Simulation summary

A random solid solution of Al1.75Y0.25O3 (R-3c) was studied in DFT-HSE06, where its computed energy gap equals 6.8 eV.

Within DFT-HSE06, Li3LaBi2S6 (C2/m) is found to have a computed energy gap of 2.7 eV.

HgCd4STe4 (R3m) ((0001) in-plane biaxial strain of +1.6%, no out-of-plane cell relaxation) was studied in DFT-PBEsol, where its computed energy gap equals 0.0 eV.

Within evGW0, TlTaS3 (Pnma) is found to have a computed energy gap of 1.2 eV. Experiment gives it an optical gap of 0.78 eV (at an unstated temperature).

In2Ga3As3Bi2 (R3m) was studied in DFT-HSE06, where its computed energy gap equals 0.0 eV.

Within DFT-HSE06, AgZn2AlSe4 (Pm) is found to have a computed energy gap of 1.2 eV.

Na4Au2PSb (Amm2) was studied in HSE12s, where its computed energy gap equals 0.7 eV.

Within r²SCANh, rock-salt BaO (Fm-3m) (on the r2SCAN structure) is found to have a computed energy gap of 3.1 eV. In experiments on it, the band gap is 4.0 eV (rocksalt).

perovskite LaZrO2N was studied in DFT-HSE06, where its computed energy gap equals 2.8 eV. As measured, it has a band gap of 2.8 eV.

Within DFT-HSE06, PbHBrF2 (P21/m) is found to have a computed energy gap of 4.3 eV.

Within HSEsol, Zn5Te4S (Imm2) is found to have a computed energy gap of 1.9 eV.

Within DFT-PBEsol, AlIn2GaN4 (I-4) is found to have a computed energy gap of 1.0 eV.

Within DFT-r2SCAN, Sr2Cu2IrO5 (Pnnm) is found to have a computed energy gap of 0.0 eV.

Within DFT-HSE06, Ba2ZnSeO6 (R-3m) is found to have a computed energy gap of 3.0 eV.

Rb2KPu2O7 (I4/mmm) was studied in DFT-HSE06, where its computed energy gap equals 0.0 eV.

Within DFT-HSE06, AgRu2Al3In (Amm2) (+1.2% (001) biaxial strain) is found to have a computed energy gap of 0.0 eV.

Within DFT-HSE06, V2CrW3Pt6 (C2/m) (remark: not the ground state) is found to have a computed energy gap of 0.0 eV.

BaIrO4 (P-1) was studied in DFT-r2SCAN, where its computed energy gap equals 0.6 eV.

Sr2Pt3O8 (R-3m) was studied in DFT-HSE06, where its computed energy gap equals 2.4 eV.

SnGeS3 (P21/c) was studied in r²SCANh, where its computed energy gap equals 2.5 eV. Experimentally, it has a band gap of 2.23 eV.

Within DFT-HSE06, BaSrTi2O6 (P4/mmm) is found to have a computed energy gap of 3.3 eV. In experiments on BaSrTi2O6 (alloy, Pm-3m), the band gap is 3.46 eV (film, optical absorption edge).

Within DFT (LDA), Cd2STe (R3m) is found to have a computed energy gap of 0.0 eV.

Ca3SiO (Imma) ((010) in-plane biaxial strain of -4.5%, no out-of-plane cell relaxation) was studied in DFT-PBEsol, where its computed energy gap equals 0.0 eV. In the lab, unstrained Ca3SiO (Imma) shows a band gap of 0.87 eV (powder, diffuse reflectance).

KMnFeCl6 (P312) was studied in DFT-HSE06, where its computed energy gap equals 2.3 eV.